DFT results

Crystal  Symmetry  System  measured  Method  Remark  Mean atomic volume [Å³/atom]
rock-salt TiN  Fm-3m  -  volume = 9.49 Å³/atom (diffraction)  DFT (PBE)  -  10
AgCl4K3  Pm-3m  -  -  DFT (PBEsol)  -  27
WC-type NbN  P-6m2  -2% uniaxial strain along [11-20]  unstrained NbN (P-6m2): volume = 10.44 Å³/atom (diffraction)  DFT-LDA  -  10
AuF8LiMg2  P1  -  -  r2SCAN meta-GGA  -  12
rock-salt CdTe  Fm-3m  -  CdTe (F-43m): volume = 34.01 Å³/atom (diffraction)  DFT-LDA  -  27
3C-silicon carbide  -  +3% biaxial strain in the (110) plane  unstrained SiC (F-43m): volume = 10.35 Å³/atom (diffraction)  EDIP (force field)  -  11
potassium alanate (KAlH4)  I4_1/a  -  volume = 15.62 Å³/atom (diffraction)  r²SCAN+rVV10  -  15
GeSi3  P3m1  -1.5% uniaxial strain along [0001]  -  GFN1-xTB (tight binding)  -  22
Pb3MgTe2I4  P-3m1  -  -  vdW-DF3-opt2  -  37
B1 scandium arsenide  -  -1% biaxial strain in the (001) plane  unstrained ScAs (Fm-3m): volume = 20.39 Å³/atom (diffraction)  DFT (PBEsol)  -  19
Ge2O6Pb  P-31m  -  -  r2SCAN meta-GGA  -  11
MoRuTi2  P4/mmm  -  -  DFT-LDA  -  14
AsHgNa  P6_3/mmc  -  -  r²SCAN+rVV10  -  24
B1 zinc telluride  -  -  ZnTe (F-43m): volume = 28.08 Å³/atom (diffraction)  PET-OMat-S (machine-learned potential)  -  24
Ca2Pt2Si  C2/c  -  -  DFT (PBEsol)  -  20
CaH6IrRb  F-43m  -  -  r2SCAN meta-GGA  -  13
Al2AsInSb2  I-4m2  -  -  PET-OMat-S (machine-learned potential)  -  30
Mg4PdZn  C2/m  +1% uniaxial strain along [010]  -  DFT (PBE)  -  19
HfI6K2  P-3m1  -  -  r2SCAN meta-GGA  -  45
zinc thioaluminate (ZnAl2S4)  I-4  -  ZnAl2S4 (Fd-3m): volume = 17.88 Å³/atom (diffraction)  r²SCAN+rVV10  -  21
tetragonal lead titanate  -  -0.8% biaxial strain in the (001) plane  unstrained PbTiO3 (P4mm): volume = 12.66 Å³/atom (90 K, diffraction)  PBE+U  doubtful: it relaxed to a cell whose proportions differ from the given one's by over 8%  13
BaGe2HgSe6  P1  -  -  r²SCAN+rVV10  -  28
LiN2V  Cc  -  -  r2SCAN meta-GGA  -  9
zinc-blende cadmium selenide  -  +0.5% biaxial strain in the (001) plane  unstrained CdSe (P63mc): volume = 28.05 Å³/atom (diffraction)  PET-OMAD-S (machine-learned potential)  -  28
B2 thorium monotelluride  -  -  volume = 28.27 Å³/atom (diffraction)  r²SCAN+rVV10  -  28
zinc-blende gallium phosphide  F-43m  at 1 GPa  GaP (F-43m) at ambient pressure: volume = 20.24 Å³/atom (diffraction)  DFT (PBEsol)  -  20
MoSe6Ta3  R3  -  -  DFT (PBEsol)  -  20
CoK2O3  Cmcm  -  -  HSE06 hybrid DFT  -  18
InLiMg2  Fm-3m  -  -  DFT (PBE)  -  21
KNaO4S  P-3m1  -  KNaO4S (P3m1): volume = 13.96 Å³/atom (diffraction)  r2SCAN meta-GGA  -  14
Ag3AsO4  P-43n  -  volume = 14.31 Å³/atom (diffraction)  HSE06 hybrid DFT  -  15
zirconium tetrachloride (ZrCl4)  P2/c  -  volume = 27.82 Å³/atom (diffraction)  HSE06+D3  -  27